Computed values

| Formula | Symmetry | System | Theory | Result | observed |
|---|---|---|---|---|---|
| cubic diamond (carbon) | - | under 5 GPa pressure | DFT-LDA | average volume per atom 5.5 Å³/atom | C (Fd-3m) at ambient pressure: volume 5.67 Å³/atom (323 K, diffraction) |
| Rb3ScP2 | Ibam | - | r2SCAN meta-GGA | Fröhlich coupling constant for electrons 1.90; large electron polaron binding energy 45.3 meV; Fröhlich hole–LO-phonon coupling constant α 2.62; Fröhlich polaron binding energy for holes 62.5 meV; optical dielectric constant entering the Fröhlich polaron model 5.01; static dielectric constant used in the polaron calculation 10.6 | - |